DFT results

| Crystal | Space group | System | Functional | Result | lab value |
|---|---|---|---|---|---|
| Rb2PrCl5 | #62 | - | r²SCAN+rVV10 | specific heat cv at 298 K 0.393 J/(g K) | - |
| Na5SiP3 | P21/c | - | r²SCAN | hull distance 0.0 meV/atom; energy of cohesion 2.79 eV atom⁻¹; mass density 2.09 g/cm3 | - |
| NbPt8 | I4/mmm | (001) surface, 3.9 Å film | r²SCAN+SOC | E_vac − EF 5.51 eV | - |
| GdAgSe2 | #109 | - | r²SCAN+rVV10 | in-plane (ab) electron effective mass 0.85 mₑ; electron mass parallel to the c-axis 0.55 mₑ | - |
| K2Na2IrO4 | #14 | - | r²SCAN shifted to the HSE06 gap | zero-frequency electronic refractive index 1.91; high-frequency dielectric constant 3.65; RI at 589 nm 2.02; birefringence Δn at long wavelengths 0.174; birefringence (λ = 589 nm) 0.206; threshold energy for direct absorption of 1 per micrometer 2.56 eV | - |
| A15 triniobium aluminide | #223 | - | RPBE | formation enthalpy -0.19 eV atom⁻¹ | formation enthalpy -77 kJ/mol (powder, 298 K, Knudsen effusion vapour pressure) |
| BaSiO3 | P212121 | - | r²SCAN | elastic constant C11 133 GPa; elastic constant C12 48.8 GPa; elastic constant C13 33.1 GPa; elastic constant C22 110 GPa; elastic constant C23 39.4 GPa; elastic constant C33 81.3 GPa | - |
| Zn2Ga2Al3 | #12 | - | r²SCAN | absorption cross section per unit volume of a small sphere in water from 400 to 700 nm 2.9 μm²/μm³; absorption cross section per unit volume of a small sphere in water from 700 to 1350 nm 0.98 μm²/μm³ | - |